First-principles data

## tetragonal AgHf2 (space group I4/mmm, #139)
PBEsol+SOC results
electron–phonon coupling constant λ: 0.22
relative contribution of the three lowest phonon branches to λ: 59 %
superconducting critical temperature T_c: 0.00 K
T_c (anisotropic): 0.00 K
Sommerfeld constant γ including the electron-phonon factor (1 + λ): 3.6 mJ/(K² mol of formula units)
density of states at the Fermi level for both spins: 0.42 per eV per atom

## monoclinic Ac2Cs2Se6Zr (space group C2/m, #12), selenium-site vacancy, crystallographic position 8j, x/a = 0.21, y/b = 0.15, z/c = 0.69
r2SCAN+rVV10 with HSE06 band edges results
remark: further charges may be stable
(2+/+) level relative to the valence band maximum: 1.81 eV
(2+/+) level's depth below the conduction band minimum: 0.88 eV

## ScInCrCl6 (space group C2)
r2SCAN+U+rVV10 results
hole effective mass at 9° from [10−1]: 4.8 m₀
m_h* along b: 12 m₀
hole effective mass at 10° from [101]: 29 m₀

## tetragonal V8N(110)/rock-salt NiO(100) junction
r2SCAN+rVV10 results
remark: this method failed a lab check: work of separation
ideal work of separation: 4.04 J/m²

## V4SeS3Te4 (space group Cm)
r2SCAN+D3(BJ) results
formation energy: -0.73 eV per atom

## orthorhombic Cu3MgSi2 (space group Immm, #71)
r2SCAN results
V_zz at the Mg nucleus: -0.68 ×10²¹ V/m²
asymmetry parameter of the electric field gradient at Mg: 0.44
magnitude of the Mg quadrupole coupling constant: 3.25 MHz
highest nuclear quadrupole resonance frequency of magnesium: 0.943 MHz

## tetragonal CoNi12Sb3 (space group P4/mmm, #123)
r2SCAN results
occupation n_3d per Co atom: 7.7
occupied Co 3d band centre relative to E_F: -2.92 eV
occupation n_3d per Ni atom: 8.9
occupied Ni 3d band centre relative to E_F: -2.15 eV
occupation n_5s per Sb atom: 1.6
occupied Sb 5s band centre relative to E_F: -11.12 eV

## HoPO4 (space group I41/amd)
r2SCAN results
remark: the highest polar mode's
TO phonon wavenumber at the Brillouin zone centre: 1058 cm-1

## BaSn(BO3)2 (space group R-3)
r2SCAN results
G: 43.0 GPa
elastic modulus: 114 GPa
lateral contraction ratio ν: 0.32
density ρ: 4.80 g/cm3
bulk modulus under hydrostatic loading: 97.7 GPa
Ranganathan–Ostoja-Starzewski anisotropy index: 2.5

## (100) monoclinic AsNaSe2 surface (space group Pc, #7)
r2SCAN+rVV10 results
remark: may be polar
surface energy σ: 0.27 J/m²

## trigonal Br7Sb3Se (space group P3m1, #156)
r2SCAN+rVV10 results
mean energy of the filled bromine 4p states measured from the valence band edge: -2.25 eV

## cubic hafnium selenite (space group Pa-3, #205)
r2SCAN+rVV10 results
density ρ: 4.88 g/cm3
decomposition energy ΔE_d (compound minus competing phases): 22 meV atom⁻¹
cohesion energy: 5.06 eV per atom

## orthorhombic copper(I) dicyanamide (space group Cmcm, #63), [001]–[100] shear strain: +2.4%
rev-vdW-DF2 results
effective mass of electrons: 0.38 m₀

## trigonal F6HgNaRb (space group P312, #149)
HSE06 results
magnitude of the largest Hg magnetic moment within atomic spheres: 0.60 μB
magnitude of the largest F magnetic moment within atomic spheres: 0.24 μB

## hexagonal MoS2Se2W (space group P-6m2, #187), chromium dopant on a tungsten site
r2SCAN+rVV10 with HSE06 band edges results
free-to-bound emission linewidth at 300 K (hole capture in charge state -1): 0.22 eV

## cubic Ni6O8Pt (space group Fm-3m, #225)
r2SCAN+U results
maximum local moment m_max: 1.67 μB
magnetisation μ_0M: 0.00 T
energy gain of the FM state over the most stable alternative spin configuration: -97.4 meV per magnetic atom

## monoclinic BaO8P2Y (space group C2/m, #12)
r2SCAN results
occupation n_2p per O atom: 5.0
mean energy of the filled oxygen 2p states measured from the valence band edge: -2.56 eV

## triclinic GaH2PS4 (space group P1, #1)
r2SCAN+rVV10 results
theoretical direct band gap: 2.79 eV

## Sb2STe2 (space group P2/m), sheet, 3 layers
r2SCAN+D3(BJ) results
theoretical electronic band gap: 0.36 eV

## orthorhombic La3Rh3Zn (space group Cmcm, #63)
r2SCAN results
Im ε_inter at ħω = 3 eV: 16
Im ε_inter at ħω = 5 eV: 7.5

## monoclinic GeSi5 (space group P21, #4)
PBEsol results
highest Gamma-point phonon wavenumber of the calculated cell: 499.1 cm-1
mixing energy relative to Ge and Si in the P43212 structure: 13.70 meV atom⁻¹

## tetragonal CCo2RuSc (space group P4/mmm, #123), biaxially strained by -1% in the (001) plane
r2SCAN results
frequency of the lowest Γ-point optical mode (negative values denote imaginary frequencies): 150.4 cm-1

## triclinic Cd3Cs2K2O5 (space group P-1, #2)
r2SCAN results
average Cs Bader charge: 0.79 e
average K Bader charge: 0.81 e
average Cd Bader charge: 1.09 e
average O Bader charge: -1.29 e

## tetragonal As2CuPd7 (space group I4/mmm, #139)
r2SCAN results
Re ε_r at 633 nm wavelength: -4.2
Im(ε) at 633 nm: 16

## orthorhombic STe2Zn3 (space group Imm2, #44)
PBEsol results
remark: doubtful
ε(0): 11.2

## tetragonal AgCu2Se4Ta (space group P-42m, #111), copper on the silver site, at the defect's most favorable μ limit
r2SCAN+rVV10 with HSE06 band edges results
defect formation energy at mid-gap: 0.12 eV

## monoclinic Al17Mo4 (space group C2/c, #15)
r2SCAN results
d_NN(Al–Al): 2.58 Å
distance between the nearest molybdenum and aluminum atoms: 2.62 Å

## tetragonal IrPtTi2 (space group P4/mmm, #123)
r2SCAN results
average QTAIM atomic volume of Ti: 9.4 Å^3
average QTAIM atomic volume of Ir: 20.9 Å^3
average QTAIM atomic volume of Pt: 20.8 Å^3

## cubic IrNbNi4 (space group F-43m, #216), neutral niobium on the iridium site, 24-atom host supercell
PBEsol results
N(E) within ~0.4 eV of E_F: 1.059 states/eV per atom

## rhombohedral Cr2O8Rb2Sr (space group R-3m, #166)
HSE06 results
theoretical electronic band gap: 4.37 eV

## chalcopyrite lithium gallium telluride
PBEsol results
remark: without LO-TO splitting
highest-frequency Γ mode without LO–TO splitting: 321 cm-1
lab value: highest zone-centre phonon 340 cm⁻¹ (Raman and infrared spectra)

## cubic IrMgRuZr (space group F-43m, #216)
r2SCAN results
Re ε_r at 633 nm wavelength: -5.9
Im(ε) at 633 nm: 16